At the r²SCAN with spin–orbit coupling level, Pd3Bi2S2 (I213, No. 199) (remark: The undoped crystal's own electrons and holes change the coefficient by 10 μV/K or more up to 10²¹ per cm³ at 300 K, up to 10²¹ at 600 K and up to 10²¹ at 900 K, and the second set's often at heavier doping and lower temperature too. Those values, of which some even have their sign reversed, hang on the overlap, and on giving electrons and holes the same relaxation time. r2SCAN can close a real gap) shows an undoped thermopower S at room temperature with relaxation time inversely proportional to the DOS of 12 μV K⁻¹, an undoped thermopower S at 600 K with relaxation time inversely proportional to the DOS of 12 μV K⁻¹ and an undoped thermopower S at 900 K with relaxation time inversely proportional to the DOS of 5 μV K⁻¹. At the r²SCAN+rVV10 level, Sr3InO (Pm-3m, No. 221) (remark: metallic, and in good metals electrons carry most of the heat) shows an electronic part of the thermal conductivity (WF law, r2SCAN, 300 K) of 11 W/(m·K), a K/G of 1.47, a longitudinal sound velocity of 4.24 km s⁻¹, a transverse wave speed cT of 2.53 km s⁻¹, an average sound velocity of 2.80 km s⁻¹, a characteristic Debye temperature Θ of 275 K and a minimum lattice thermal conductivity of 0.56 W/(m·K). At the DFT-HSE06 level, a H_{i} center in beta-barium pentafluoroaluminate shows an ε(+/-) − Ev of 6.57 eV and an Ec − ε(+/-) of 3.11 eV. According to r²SCAN+U+rVV10, Mn5VO12 (C2/m, No. 12) has a shear modulus of 51.9 GPa, an elastic modulus of 127 GPa, a ν of 0.23, a mass density of 4.54 g/cm^3, a K of 43.9 GPa and a universal anisotropy index A^U of 13. According to r²SCAN+rVV10, a film of P21212 Pd7Se4(010) on P-3m1 BaMg2P2(10-11) has a minimum interfacial distance of 2.32 Å and an interface dipole Δ of 1.34 eV. At the DFT-PBEsol level, V2PdAu (P4/mmm, No. 123) shows a K0 of 215 GPa. According to DFT-r2SCAN, CePdIn (P-62m, No. 189) has an atomic volume of 23 A^3/atom. In the lab, CePdIn (P-62m) shows a volume of 22.95 Å³/atom (293 K, diffraction). According to PBEsol+U, EuPd2Si2 (P4/nmm, No. 129) has a net magnetic moment μ of 1.4 Bohr magnetons per atom. At the r²SCAN with HSE06 band edges level, a Lu/Si(110) stack shows a Schottky barrier to the conduction band of 0.475 eV and a Schottky barrier to the valence band of 0.644 eV. At the DFT-r2SCAN level, V2Mn4GeSi (P4/mmm) shows a mass density of 6.51 g/cm^3. According to DFT-r2SCAN, ilmenite magnesium metastannate (temperature: 300 K) has a 100 × F_cubic/F_harmonic at classical thermal displacements of 14, a percentage of the inverse lifetime of heat-carrying phonons due to four-phonon collisions of 3 and a percentage contribution of tunneling to thermal conductivity of 2. According to PET-OMat-S (machine-learned potential), HfZr3In2 (P-3m1, No. 164) has a lowest q = 0 optical phonon frequency ν_opt (minus sign if imaginary) of 49.45 cm⁻¹. According to r²SCAN+rVV10 shifted to the HSE06 gap, Rb5PdPoO2 (P4/mmm, No. 123) has a n(0) of 1.89, an ion-clamped dielectric constant of 3.58, an index of refraction at 589 nm of 1.99, a static electronic birefringence of 0.126, a birefringence at a wavelength of 589 nm of 0.179 and an absorption threshold for vertical transitions at α = 1 μm⁻¹ of 2.82 eV. At the rVV10 level, AgAuBr2Cl2 (P-1, No. 2) (ε_biax = -4.5% in the (001) plane) shows a lowest q = 0 optical phonon frequency ν_opt (minus sign if imaginary) of 25.85 cm⁻¹. At the DFT-r2SCAN level, W7Cr (R-3m, No. 166) shows a real dielectric function ε1(633 nm) of 3.6 and an optical dielectric constant (imaginary part, 633 nm) of 28. According to MACE-MPA-0 (machine-learned potential), TaS (tantalum monosulfide) (P63/mmc, No. 194) (remark: without LO-TO splitting) has a top zone-centre optical mode of 399 cm⁻¹. According to DFT-PBEsol, Be3Zn2Te5 (R3m, No. 160) has a lowest q = 0 optical phonon frequency ν_opt (minus sign if imaginary) of 34.59 cm⁻¹, a relative permittivity εr (electronic contribution, averaged over directions) of 8.072, a mean long-wavelength refractive index of 2.841 and a birefringence Δn (ne − no) of 0.016. According to DFT-r2SCAN, Ca2Co2Ir3B4 (Fmmm, No. 69) has an average interband contribution to Im(ε) in the 800–2500 nm range of 29. At the DFT-r2SCAN level, Zr2TiN3 (I4/mmm, No. 139) shows an abs(CQ) for Ti of 15.0 MHz and a highest ν_NQR(Ti) of 3.22 MHz. According to DFT-r2SCAN, La3Ru2Sn3 (C2/m, No. 12) has an imaginary part of the dielectric constant due to interband transitions at 3 eV of 15 and an imaginary part of the dielectric constant due to interband transitions at 5 eV of 8.9. At the r²SCAN+rVV10 with HSE06 band edges level, a Cl_{i} center in CsAgCl2 (Cmcm, No. 63) (growth conditions giving the lowest defect formation energy) (remark: further charges may be stable) shows a formation energy with the Fermi level at midgap of 0.87 eV. According to r²SCAN+rVV10, VMoSe2S2 (P-6m2) has a Bader partial charge averaged over V sites of 1.53 e, a Bader partial charge averaged over Mo sites of 1.04 e, a Bader partial charge averaged over Se sites of -0.50 e and a Bader partial charge averaged over S sites of -0.78 e. According to r²SCAN+U, LiCr2SbO6 (R3, No. 146) has an effective mass of conduction electrons within the a–b plane of 1.6 m0 and an effective mass of electrons along the crystallographic c axis of 2.5 m0. According to DFT-r2SCAN, BaIn2Ge2 (P-3m1) has a ρλ product along the least favorable axis of 184 ×10⁻¹⁶ Ω m².